Q: What does GW (G0W0@r2SCAN) give for ZnReO3 (space group R-3) (on the lattice of ZnMnO3)?
A: The calculated band gap is 0.47 eV.

Task: estimate the DFT-HSE06 result for monoclinic Hg1 Pb5 S6 (space group C2/m, #12) (ε_biax = -1.6% in the (001) plane).
Answer: calculated band gap 1.07 eV

Q: What does DFT-HSE06 give for tetragonal Ce1 H4 Pu1 (space group P4/mmm, #123)?
A: The calculated band gap is 0.00 eV.

Task: estimate the DFT-HSE06 result for Ba3AgSi2O8 (space group C2/m).
Answer: calculated band gap 1.54 eV

Q: What does DFT-HSE06 give for tetragonal Gd1 S1 Sb1 (space group P4/nmm, #129)?
A: The calculated band gap is 0.00 eV.

Task: estimate the DFT-HSE06 result for BAsO3 (space group R3c).
Answer: calculated band gap 5.45 eV

Q: What does r2SCAN+U give for trigonal Cl6 Li1 Pu1 Sn1 (space group P-31c, #163)?
A: The calculated band gap is 1.97 eV.

Q: What does DFT-HSE06 give for orthorhombic Ga2 N4 Sn1 Zn1 (space group Cmc2_1, #36)?
A: The calculated band gap is 2.05 eV.

Task: estimate the LC-ωPBE result for Mg1 O1.
Answer: calculated band gap 12.32 eV
Experiment gives Mg1 O1 (Fm-3m) a band gap of 7.8 eV (magnesia).

Q: What does DFT-HSE06 give for monoclinic O8 P2 Rb1 W1 (space group P2_1/c, #14)?
A: The calculated band gap is 2.83 eV.

Task: estimate the DFT-HSE06 result for Cd5BeS3Te3 (space group Cm) (-3.6% biaxial strain in the (001) plane, other dimensions held).
Answer: calculated band gap 1.77 eV

Task: estimate the r2SCAN+rVV10 result for orthorhombic O5 V2 (space group Pnma, #62).
Answer: calculated band gap 2.33 eV
Experimentally, O5 V2 (Pmmn) has a band gap of 2.06 eV (powder, diffuse reflectance).

Q: What does DFT-HSE06 give for C2H2N4O3 (space group P21/c)?
A: The calculated band gap is 3.25 eV.

Task: estimate the vdW-DF-C09 result for L10 PdZn.
Answer: calculated band gap 0.00 eV

Q: What does DFT-HSE06 give for Ca3In2O6 (space group I4/mmm) (at 6 GPa)?
A: The calculated band gap is 2.48 eV.

Task: estimate the DFT-HSE06 result for RbBiSnS3 (space group P21/m).
Answer: calculated band gap 1.89 eV